According to r2SCAN meta-GGA, SrLa2YRu (P4/mmm) has a formation energy from the elements of -0.1 eV atom⁻¹.
According to r2SCAN meta-GGA, MgCdSn2P4 (I-4) has a formation energy from the elements of -0.3 eV atom⁻¹.
In experiments on BiSCl (Pnma), the formation enthalpy is -208 kJ/mol (at 298 K, from decomposition pressures). According to r2SCAN+rVV10, demicheleite-(Cl) (BiSCl) (Pnma) has a formation energy from the elements of -0.8 eV atom⁻¹.
According to r2SCAN+rVV10, Cs2In2Cl5 (Imma) has a formation energy from the elements of -1.7 eV atom⁻¹.
At the DFT (PBEsol) level, Hf3NbSn2 (Amm2) (remark: doubtful: it relaxed to a cell whose proportions differ from the given one's by over 8%) shows a formation energy from the elements of -0.3 eV atom⁻¹.
At the DFT (PBEsol) level, Zn2Hg2SeTe3 (P3m1) shows a formation energy from the elements of -0.3 eV atom⁻¹.
At the r2SCAN+rVV10 level, C4H12Cl3CuN2 (C2/c) shows a formation energy from the elements of -0.4 eV atom⁻¹.
According to r2SCAN+U, AcCoNbO6 (C2) has a formation energy from the elements of -2.6 eV atom⁻¹.
According to r2SCAN-L, SrPd3Ge (Imma) (remark: doubtful: it includes the strain energy of another functional's geometry) has a formation energy from the elements of -0.6 eV atom⁻¹.
At the r2SCAN meta-GGA level, GdMoO5 (P21/c) shows a formation energy from the elements of -2.6 eV atom⁻¹.
At the r2SCAN meta-GGA level, Ta5NiRu6 (Immm) shows a formation energy from the elements of -0.4 eV atom⁻¹.
According to rev-vdW-DF2, Sn3Sb6Te11Se (Cm) has a formation energy from the elements of -0.2 eV atom⁻¹.